Calculated properties

Formula; Symmetry; System; Method; Result; experiment
tetragonal cesium scandium fluoride (CsSc₂F₇); P4/mmm, #123; -; r2SCAN; formation energy -4.0 eV atom⁻¹; -
rhombohedral GaAlPSb; R3m, #160; neutral gallium-on-aluminum antisite defect, supercell of 28 atoms; r2SCAN; density of states within about 0.4 eV of the Fermi energy 0.032 states/eV per atom; -
HfZrCSi; P4/mmm; -; r2SCAN; θD^el 461.3 K; -
orthorhombic Os-Ir-Cu-Zn compound OsIrCu₂Zn₄; Amm2, #38; -; r2SCAN; magnetic moment per atom 0.0 Bohr magnetons per atom; -
orthorhombic lithium metaphosphate; Aem2, #39; -; r2SCAN0; mean atomic volume 12 A^3/atom; LiPO3 (P21/c): volume = 11.91 Å³/atom (diffraction)
cooperite (platinum(II) sulfide); -; -0.75% uniaxial deformation along [001]; LDA; mean atomic volume 18 A^3/atom; unstrained PtS (P42/mmc): volume = 18.36 Å³/atom (diffraction)
orthorhombic yttrium nickel silicide (YNiSi₂); Cmcm, #63; -; r2SCAN; formation energy -0.9 eV atom⁻¹; -
hexagonal close-packed magnesium; -; ε_biax = +1.5% in the (0001) plane; SevenNet-l3i5 (machine-learned potential); lowest optical phonon frequency at Γ (imaginary shown as negative) 114.8 1/cm; -
rhombohedral titanium chromium hydride (TiCrH₃); R3m, #160; -; r2SCAN; formation energy -0.3 eV atom⁻¹; -
CaYb2Mg3Si3; Amm2; -; r2SCAN; mean atomic volume 22 A^3/atom; -
face-centered cubic palladium; -; ε_biax = +2.25% in the (001) plane, all other strains zero; PET-OMat-S (machine-learned potential); "E_strained − E_unstrained 14.81 meV atom⁻¹; average in-plane normal stress (+ tensile, − compressive) 6.494 GPa"; -
orthorhombic magnesium aluminum hydride (MgAlH₅); C222₁, #20; -; r2SCAN; "ρ 1.50 g/cc; formation energy ΔEcp relative to the most competing phases 9 meV atom⁻¹; cohesive energy per atom 2.57 eV atom⁻¹"; -